Simulation summary

CuHgSI (Pna2_1, no. 33); HSE; calculated least direct gap 1.75 eV; density 6.49 g/cm³; energy above competing phases -19 meV/atom [experimental value: CuHgSI (orthorhombic, low-temperature): density 6.71 g/cm³]
tetragonal SrC2, +2% axial strain along [110] at fixed cross-section; PBE0@PBE; calculated band gap 3.73 eV
NaTcO(AsO4) (Pna2_1, no. 33); r²SCAN; volume 14.1 Å³ per atom
NaReSiO6 (I-4, no. 82); r²SCAN; density 5.93 g/cm³; cohesive energy 5.45 eV/atom
ordered Sn0.5Si0.5 (P2_1, no. 4); GGA-PBEsol; calculated band gap 0.00 eV
hcp Ag(0001) surface (P6_3/mmc, no. 194), 12.0 Å thick film; WC; calculated band gap 0.00 eV [experimental value: bulk Ag (Fm-3m): band gap 0 eV (a metal, no gap)]
sodium calcium scandium bromide (NaCaScBr6) (P312, no. 149); r²SCAN+rVV10; density 3.57 g/cm³; energy above competing phases 5 meV/atom; cohesive energy 3.86 eV/atom
Cu4AsTe3 (Cmm2, no. 35); GGA-PBEsol; energy of formation 0.01 eV per atom
Pt2COCl4 (P-1, no. 2); r²SCAN+D4; density 5.20 g/cm³; energy above competing phases 53 meV/atom
rubidium lanthanum oxide (RbLaO2) (R-3m, no. 166); DD-r²SCANH with spin-orbit coupling; excess of the least direct gap over the band gap by DD-r2SCANH 0.00 eV
palladium silicide (Pd2Si) (Fm-3m, no. 225); PET-OMAD-S (machine-learned potential); volume 15.0 Å³ per atom [experimental value: Pd2Si (P-62m): volume 13.94 Å³/atom (diffraction)]
CaMg3Ni2H8 (C2/c); HSE; calculated band gap 1.91 eV
LiIn(IO3)4(0 0 1) surface (P-1, no. 2); r²SCAN+rVV10; surface semilocal electron affinity 3.24 eV; surface semilocal ionisation energy 7.13 eV
B2AsN (P-4m2); rSCAN; energy of formation 0.03 eV per atom
LiGeI3 (P3m1); HSE; calculated least direct gap 2.47 eV
cesium gold oxide (Cs3AuO2) (P4_2/mnm, no. 136); r²SCAN+rVV10; net moment 0.00 μB per atom